First-principles data

We ran DFT-r2SCAN on VCoP2 in P-3m1 and found that its volume is 13.0 A^3/atom. When ScZrNi in Fmmm is calculated with DFT-PBE, the volume is 18.6 A^3/atom. When RhAuCd<sub>2</sub>H<sub>2</sub> in P4/mmm is calculated with DFT-r2SCAN, the volume is 13.1 A^3/atom. We ran DFT-r2SCAN on ZrIn in P4/nmm and found that its volume is 23.2 A^3/atom. When Hf<sub>3</sub>RhPt<sub>3</sub> in R-3 is calculated with DFT-r2SCAN, the volume is 17.5 A^3/atom. When KSbTe<sub>2</sub> in P6<sub>3</sub>/mmc is calculated with r2SCAN+rVV10, the volume is 35.1 A^3/atom. When GaNbO<sub>4</sub> (gallium niobate) in C2/m is calculated with r2SCAN+rVV10, the volume is 12.4 A^3/atom. Measurements on GaNbO4 (C2) find a volume of 12.59 Å³/atom (diffraction). When SrZnBi2 in I4/mmm is calculated with DFT-r2SCAN, the volume is 30.0 A^3/atom.